Computed values

According to LAK, rutile-type IrO$_{2}$ (-1.5% uniaxial strain along [001]) has a density of states within about 0.2 eV of the Fermi energy of 0.514 states/eV per atom, a strain energy per atom of 4.068 meV/atom and a uniaxial tensile stress (negative in compression) of -7.238 GPa.
According to DFT (PBEsol), PtNb$_{8}$ (Fmmm) has a density of states within about 0.2 eV of the Fermi energy of 0.784 states/eV per atom, a VRH shear modulus G of 71.99 GPa, a VRH Young's modulus of 192.9 GPa, a Poisson's ratio (Voigt–Reuss–Hill average) of 0.340, a longitudinal acoustic velocity (polycrystalline average) of 5.422 km/s and an aggregate shear-wave velocity V$_{S}$ of 2.670 km/s.
According to HSE06 hybrid DFT, Zn$_{3}$Sr$_{2}$ (Cmce) has a density of states within about 0.2 eV of the Fermi energy of 0.391 states/eV per atom.
According to DFT (PBEsol), NbHfCdC (P2/m) has a density of states within about 0.2 eV of the Fermi energy of 0.566 states/eV per atom, a VRH shear modulus G of 71.45 GPa, a VRH Young's modulus of 183.4 GPa, a Poisson's ratio (Voigt–Reuss–Hill average) of 0.283, a longitudinal acoustic velocity (polycrystalline average) of 4.816 km/s and an aggregate shear-wave velocity V$_{S}$ of 2.649 km/s.
At the DFT (PBEsol) level, Al$_{3}$CuPtRh (Pmm2) shows a density of states within about 0.2 eV of the Fermi energy of 0.524 states/eV per atom.
According to r2SCAN meta-GGA, SnCo$_{2}$Sc (Fm$\bar{3}$m) has a density of states within about 0.2 eV of the Fermi energy of 0.441 states/eV per atom, an avg. Fermi velocity v$_{F}$ of 4.163 10⁵ m/s, an electron spin polarization in an energy window around E$_{F}$ of 22.16 % and a maximum spin magnetic moment on a single atom of 0.905 Bohr magnetons. In experiments on SnCo2Sc (Fm-3m), the ordered moment is 0.55 μB (for Co, magnetization at 5 K).
At the OFR2 level, La3CoSn (Pm-3m) (-1.6% biaxial strain in the (111) plane) shows a density of states within about 0.2 eV of the Fermi energy of 0.711 states/eV per atom, a strain energy per atom of 5.879 meV/atom and a mean in-plane stress (negative in compression) of -1.955 GPa.
At the r²SCAN+D3(BJ) level, Al$_{2}$RhIr (Cmme) shows a density of states within about 0.2 eV of the Fermi energy of 0.459 states/eV per atom.
According to BEEF-vdW, ZnTi$_{2}$N (P6$_{3}$/mmc) (+1% biaxial strain in the (0001) plane) has a density of states within about 0.2 eV of the Fermi energy of 0.523 states/eV per atom, a strain energy per atom of 2.249 meV/atom and a mean in-plane stress (negative in compression) of 3.028 GPa.
According to HSE06 hybrid DFT, the (101) surface plane of Sn$_{4}$AuIr (P4/mmm) (11.3 Å film) has a density of states within about 0.2 eV of the Fermi energy of 0.329 states/eV per atom.
At the r²SCAN+rVV10 level, CoRhIrV (Pmmm) shows a density of states within about 0.2 eV of the Fermi energy of 0.522 states/eV per atom and an avg. Fermi velocity v$_{F}$ of 4.491 10⁵ m/s.
According to r2SCAN meta-GGA, the (001) surface plane of PdYGe$_{2}$ (Cmcm) (4.3 Å film) has a density of states within about 0.2 eV of the Fermi energy of 0.740 states/eV per atom.
At the r²SCAN+rVV10 level, Ni2In3 (P-3m1) (-1% biaxial strain in the (11-20) plane) shows a density of states within about 0.2 eV of the Fermi energy of 0.311 states/eV per atom, a strain energy per atom of 2.331 meV/atom and a mean in-plane stress (negative in compression) of -2.136 GPa.
According to DFT-LDA, OsF6 (P-31m) has a density of states within about 0.2 eV of the Fermi energy of 0.754 states/eV per atom, an electron spin polarization in an energy window around E$_{F}$ of 99.72 % and a maximum spin magnetic moment on a single atom of 1.255 Bohr magnetons.
At the DFT-LDA level, Al$_{3}$Pt$_{2}$ (P$\bar{3}$m1) shows a density of states within about 0.2 eV of the Fermi energy of 0.173 states/eV per atom.
According to WC, CaZn4 (I4/mmm) has a density of states within about 0.2 eV of the Fermi energy of 0.493 states/eV per atom.
At the optB86b-vdW level, Cu$_{5}$La (F$\bar{4}$3m) shows a density of states within about 0.2 eV of the Fermi energy of 0.508 states/eV per atom.
According to DFT (PBEsol), Hg3WN4 (I-42m) has a density of states within about 0.2 eV of the Fermi energy of 0.141 states/eV per atom.
At the vdW-DF-cx level, Ta3Ni (Pm-3n) (remark: doubtful: the average over energy may be far from the value at the Fermi level itself, and can even change the other way) shows a density of states within about 0.2 eV of the Fermi energy of 0.980 states/eV per atom.
According to DFT-LDA, the (110) surface plane of SnTe$_{3}$ (P4/mmm) (18.9 Å film) has a density of states within about 0.2 eV of the Fermi energy of 0.429 states/eV per atom.
According to HSE06 hybrid DFT, ordered RuSi$_{0.5}$Ge$_{1.5}$ (P3m1) (on the lattice of Sn2SiGe3) (remark: doubtful: a control may not isolate what it is meant to, or may not be quite as described) has a density of states within about 0.2 eV of the Fermi energy of 0.376 states/eV per atom.
At the MS0 level, Hf3ZrBi2As2 (P3m1) shows a density of states within about 0.2 eV of the Fermi energy of 0.232 states/eV per atom.
At the r2SCAN meta-GGA level, Mn$_{6}$SiGeC$_{2}$ (I$\bar{4}$2m) (+2% biaxial strain in the (001) plane) shows a density of states within about 0.2 eV of the Fermi energy of 0.434 states/eV per atom, an electron spin polarization in an energy window around E$_{F}$ of -9.85 %, a maximum spin magnetic moment on a single atom of 3.178 Bohr magnetons, a strain energy per atom of 11.56 meV/atom and a mean in-plane stress (negative in compression) of 7.322 GPa.
According to DFT (PBEsol), SnInCu (P6$_{3}$mc) has a density of states within about 0.2 eV of the Fermi energy of 0.424 states/eV per atom, a directionally averaged bare plasma frequency of 7.553 eV, a Drude plasma frequency for light polarized in the basal plane of 7.676 eV, a c-axis unscreened plasma energy of 7.300 eV, a (ρλ)_avg over directions of 9.352 10⁻¹⁶ Ω m² and a ρλ figure of merit for basal-plane transport of 9.310 10⁻¹⁶ Ω m².
At the revTPSS level, GaFe$_{2}$Ge (Fm$\bar{3}$m) shows a density of states within about 0.2 eV of the Fermi energy of 0.873 states/eV per atom and an avg. Fermi velocity v$_{F}$ of 3.031 10⁵ m/s.
According to r2SCAN meta-GGA, hexagonal VSi$_{2}$ (+2% uniaxial strain along [0001], other dimensions held) has a density of states within about 0.2 eV of the Fermi energy of 0.581 states/eV per atom and a uniaxial tensile stress (negative in compression) of 8.780 GPa.
According to DFT (PBEsol), a (100)-cut slab of AgTiZr (about 9 Å thick) has a density of states within about 0.2 eV of the Fermi energy of 1.212 states/eV per atom.
According to LDA (VWN), Mo (Im-3m) has a density of states within about 0.2 eV of the Fermi energy of 0.634 states/eV per atom, an avg. Fermi velocity v$_{F}$ of 7.867 10⁵ m/s, a directionally averaged bare plasma frequency of 8.693 eV and a (ρλ)_avg over directions of 5.957 10⁻¹⁶ Ω m². When it is measured, the plasma energy is 5.78 eV (from infrared Drude fit, optical). When Mo (Im-3m) is measured, the product of resistivity and mean free path is 7.7 10⁻¹⁶ Ω m² (film, 295 K, by Fuchs' model, Fuchs-Sondheimer fit of resistivity against thickness).
According to rev-vdW-DF2, ZnRhMg (Amm2) has a density of states within about 0.2 eV of the Fermi energy of 0.258 states/eV per atom.
At the r2SCAN meta-GGA level, Pb$_{2}$Ge$_{3}$ (C2/m) (on the lattice of Sn2Ge3) shows a density of states within about 0.2 eV of the Fermi energy of 0.100 states/eV per atom.
According to TASK, Ca2N2S (C2/c) has a density of states within about 0.2 eV of the Fermi energy of 0.463 states/eV per atom.
At the r²SCAN+rVV10 level, Cu$_{7}$Au (Fm$\bar{3}$m) shows a density of states within about 0.2 eV of the Fermi energy of 0.293 states/eV per atom.